TiVF6 in Fm-3m; r2SCAN+U (remark: the magnetic order is undecided); largest local moment: 2.10 μB; μ$_{0M}$: 0.29 T; ferromagnetic stabilization energy relative to the lowest competing magnetic order: 1 meV per magnetic atom
CaSnP$_{2}$ (calcium tin phosphide) in P3m1; r2SCAN; atomic volume: 26 A^3/atom
RbPrSe$_{2}$ (rubidium praseodymium selenide) in R$\bar{3}$m; r2SCAN+rVV10; atomic volume: 33 A^3/atom; vs experiment: volume 32.34 Å³/atom (153 K, diffraction)
Ac-Ni-Sn compound AcNiSn in Pnma, spin polarization neglected; r2SCAN; ΔH$_{f}$: -0.5 eV per atom
Sc3MoC4 in Immm; r2SCAN; magnetic moment per atom: 0.0 μ_B/atom
monoclinic hafnium oxide in P2$_{1}$/c; r2SCAN; atomic volume: 12 A^3/atom; vs experiment: volume 11.53 Å³/atom (diffraction)
β-lithium aluminide; PET-OMat-S (machine-learned potential); atomic volume: 16 A^3/atom
RbMg$_{4}$Sb$_{3}$ (rubidium magnesium antimonide) in P4/mmm; r2SCAN; atomic volume: 31 A^3/atom
SbTeI in C2/m; r2SCAN+rVV10 with independent particles and HSE06's gap, where absorption reaches 1 per μm (remark: by direct transitions alone, 0.47 eV above the indirect gap); E(α = 1 μm⁻¹): 1.67 eV
purple plague (AuAl$_{2}$), ε$_{biax}$ = -1% in the (001) plane; PBEsol; atomic volume: 18 A^3/atom; vs experiment: unstrained AuAl2 (Fm-3m): volume 18.00 Å³/atom (diffraction)
K$_{2}$LaYO$_{4}$ (potassium lanthanum yttrium oxide) in C2/m; r2SCAN; ΔH$_{f}$: -2.9 eV per atom
WHf$_{2}$CN$_{2}$ in P3m1; PET-MAD-S 1.6 (machine-learned potential); isotropic shear modulus μ (Hill approximation): 179.9 GPa; modulus of elasticity (Hill average): 442.8 GPa; elastic stiffness constant C$_{11}$: 531.4 GPa; elastic stiffness constant C$_{12}$: 146.2 GPa; elastic stiffness constant C$_{13}$: 116.3 GPa; elastic stiffness constant C$_{33}$: 647.6 GPa
BaTaS$_{3}$ (barium tantalum sulfide) in P6$_{3}$/mmc; r2SCAN; ΔH$_{f}$: -1.8 eV per atom
O3-type sodium cobalt oxide, P = 5 GPa; LDA; calculated minimum direct band gap: 0.891 eV
Zr$_{2}$CuSb$_{3}$ (zirconium copper antimonide) in P$\bar{4}$m2; r2SCAN; ΔH$_{f}$: -0.5 eV per atom
SiAs$_{2}$O$_{7}$ in P6$_{3}$/m; r2SCAN; mass density: 3.75 g/cc; formation energy ΔE$_{cp}$ relative to the most competing phases: 49 meV/atom; cohesion energy: 4.73 eV per atom